r2SCAN gives TaH (space group Cccm) a calculated E_gap of 0.00 eV.

r2SCAN predicts that NaAg3HfS4 (space group P-43m, no. 215) has a reciprocal of the direction-averaged inverse hole effective mass of 0.770 m0.

r2SCAN predicts that Ca2Pd4Ga3 (space group Cmce, no. 64) has an average QTAIM atomic volume of Ca of 13.2 Å^3, an average QTAIM atomic volume of Pd of 21.8 Å^3 and an average QTAIM atomic volume of Ga of 15.8 Å^3.

a hybrid's calculation of manganese's light (HSE06 ΔSCF on r²SCAN+U's structure, scaled to measurement) gives MgBeF4 (space group I4_1/a, no. 88) a photon energy of Mn(II) emission of 2.4 eV.

r2SCAN predicts that MnTa4S8 (space group P6_3/mmc, no. 194) (remark: without LO-TO splitting) has a highest Γ-point phonon frequency of 393 cm⁻¹.

r²SCAN shifted to the HSE06 gap gives KPaGeO5 (space group C2/c, no. 15) a lowest photon energy with direct absorption coefficient α_dir ≥ 1 μm⁻¹ of 5.70 eV, a calculated excess of the optical onset over the energy gap of 0.39 eV, a lowest photon energy with direct absorption coefficient α_dir ≥ 10 μm⁻¹ of 6.01 eV, a coefficient of direct absorption for 589 nm light of 0.00 per μm and an ideal solar cell efficiency η (thickness L = 0.5 μm, direct absorption) of 0.0 %.

r2SCAN predicts that Zr3NiPdAuZn3 (space group P-6) has a Zr-4d N(EF) per eV per Zr atom of 1.11, a Ni-3d N(EF) per eV per Ni atom of 0.48, a Pd-4d N(EF) per eV per Pd atom of 0.13, an Au-5d N(EF) per eV per Au atom of 0.077 and a Zn-3d N(EF) per eV per Zn atom of 0.010.

r2SCAN predicts that MgZn (space group Cmcm, no. 63) has a lightness (L*) of 91, a CIE 1976 a* coordinate of -1, a CIELAB b* of -3 and a CIELAB chroma C* of 3.

r2SCAN predicts that Li2Sc2HfS6 (space group C2/m, no. 12) has an energy above the ground-state hull of 8 meV per atom, an E_coh of 5.17 eV/atom, a ρ of 3.65 g cm⁻³ and a formation enthalpy with spin-orbit coupling of -1.960 eV/atom.

r2SCAN gives Sr2InRh3O8 (space group R3m) a ρ of 6.07 g cm⁻³.

HSE06 predicts that ScCu2Au2Sn (space group Imm2, no. 44) (remark: doubtful: the cell and its end members may not have kept one structure) has an enthalpy of mixing ΔH_mix from the F-43m end members ScCu4Sn and ScAu4Sn of -60.46 meV per atom.

r²SCAN+rVV10 predicts that RbLi2Br2Cl (space group Cmcm, no. 63) has an average Bader charge of Rb of 0.87 e, an average Bader charge of Li of 0.89 e, an average Bader charge of Br of -0.87 e and an average Bader charge of Cl of -0.91 e.

PBEsol predicts that KRb2P (space group Fm-3m, no. 225) has a V/N of 33.9 Å³/atom.

HSE06 + SOC gives La2GeI2 (space group P-3m1, no. 164) an intrinsic σ/τ along the a axis at 300 K of 0.00010 ×10¹⁸ per Ω m s, an intrinsic σ/τ along the a axis at 600 K of 0.075 ×10¹⁸ per Ω m s, an intrinsic σ/τ along the a axis at 900 K of 0.93 ×10¹⁸ per Ω m s, an intrinsic c-axis conductivity per unit relaxation time (σc/τ) at T = 300 K of 2e-05 ×10¹⁸ per Ω m s, an intrinsic c-axis conductivity per unit relaxation time (σc/τ) at T = 600 K of 0.011 ×10¹⁸ per Ω m s and an intrinsic c-axis conductivity per unit relaxation time (σc/τ) at T = 900 K of 0.10 ×10¹⁸ per Ω m s.

HSE06 gives La4Se5S (space group Immm) a calculated E_gap of 1.31 eV.

r²SCAN with HSE06 band edges gives a missing O atom in CaSnO3 (space group Pnma, no. 62) (on the 8d position, fractional coordinates 0.2, 0.55, 0.7) a FWHM at 300 K of the luminescence from hole capture by a centre of charge +1 of 0.62 eV.

r²SCAN with HSE06 band edges predicts that a missing Ca atom in Ca2AgBiS4 (space group Fmm2, no. 42) (growth conditions giving the lowest defect formation energy) (remark: further charges may be stable) has a defect formation energy E^f for a mid-gap Fermi level of 0.18 eV.

HSE06 gives Y2Tc2O7 (space group Fd-3m) a calculated Eg^dir of 2.91 eV, a ρ of 6.10 g cm⁻³ and an energy above the convex hull of competing phases of -36 meV per atom.

HSE06 gives a N atom occupying an O lattice site in beta-Ga2O3 (space group C2/m, no. 12) a charge-state transition level (0/1-) referenced to the VBM of 2.48 eV and a charge-state transition level (0/1-) under the CBM of 1.71 eV. In the lab, Ga2O3 (β, C2/m) shows a defect level above the valence band of 0.165 eV (film, for N, acceptor).

HSE06 gives Ca3La2N4 (space group C2/m, no. 12) a calculated E_gap of 0.38 eV.

r²SCAN+rVV10 gives C10H12O4N2 (space group P-1, no. 2) a ratio of bulk to shear moduli (K/G) of 2.16, a longitudinal acoustic velocity of 4.80 km s⁻¹, a sound velocity vT (shear mode) of 2.57 km s⁻¹, a Debye sound velocity vD of 2.87 km s⁻¹, a Debye temperature θD of 419 K and a lower limit of lattice thermal conductivity of 1.3 W/(m·K).

r²SCAN+rVV10 gives C9H7BrN2O4 (space group P2_1, no. 4) a ratio of bulk to shear moduli (K/G) of 2.62, a longitudinal acoustic velocity of 3.15 km s⁻¹, a sound velocity vT (shear mode) of 1.58 km s⁻¹, a Debye sound velocity vD of 1.78 km s⁻¹, a Debye temperature θD of 241 K and a lower limit of lattice thermal conductivity of 0.73 W/(m·K).

r2SCAN gives a random alloy of Si0.933W0.067C (space group F-43m) a mixing energy per atom (ΔE_mix) of 70.6 meV per atom, a ΔH_mix/[x(1 − x)] of 2.270 eV per shared site, a net spin magnetization of 0.00 Bohr magnetons per atom, a ρ of 3.97 g cm⁻³ and a relative volume deviation from Vegard's law of 0.6 %.

r2SCAN gives Ba2CuAu3Sn4 (space group P-4m2, no. 115) a R at λ = 450 nm of 46 %, a R at λ = 550 nm of 48 %, a R at λ = 633 nm of 50 % and a R at λ = 650 nm of 52 %.